Computed values

r2SCAN gives LiNbF6 (space group R-3) a shear modulus of 18.2 GPa and a Young's modulus E of 36 GPa.
r2SCAN gives Zr3Cd2 (space group I4/mmm, tetragonal) (remark: the magnetic order is undecided) a highest magnetic moment on any atom of 0.52 μB, a magnetization of 0.08 T, a magnitude of the spin polarization at the Fermi level of 0.0 % and an energy advantage of parallel spin alignment over the best alternative arrangement of 0.0 meV per magnetic atom.
r2SCAN predicts that LiSn (space group I213) has an ω_log (r2SCAN) of 10.6 meV, an intrinsic London penetration depth calculated with r²SCAN of 53 nm, a clean-limit coherence length (r2SCAN) of 287 nm, a relative width of the superconducting gap distribution on the Fermi surface (r2SCAN functional) of 41 % and a r2SCAN product λ⟨ω²⟩ of EPC constant and mean square phonon frequency of 153 meV².
r²SCAN+D4 predicts that As2SeS2 (space group P21, monoclinic) has a calculated direct band gap of 1.81 eV.
r2SCAN predicts that Mn2FeZnC (space group P4/mmm, tetragonal) has a mass per unit volume of 6.76 g/cm^3, a decomposition energy (negative if stable) of 38 meV atom⁻¹, an atomisation energy per atom of 4.09 eV per atom and a D(EF) of 0.36 per eV per atom.
r2SCAN predicts that zinc blende aluminum phosphide (space group F-43m, cubic) has a V/N of 20.5 Å³ per atom.
PBEsol predicts that InAlP2 (space group P-4m2, tetragonal) (remark: without LO-TO splitting) has a maximum zone-center phonon frequency (no LO-TO splitting) of 413 cm-1.
PBEsol gives lithium metal (space group Fm-3m, cubic) ((110) in-plane biaxial strain of +2.4%) a DOS within ~0.2 eV of EF of 0.491 states/eV per atom, a Fermi-surface average of vF of 8.054 10⁵ m/s, an unscreened plasma energy averaged over polarisation directions of 6.582 eV, a bulk resistivity × MFP, directional mean of 9.669 10⁻¹⁶ Ω m² and a mean in-plane stress (negative in compression) of 0.519 GPa. Experimentally, unstrained Li (Im-3m) has a plasma energy of 6.4 eV (by fitting optical data).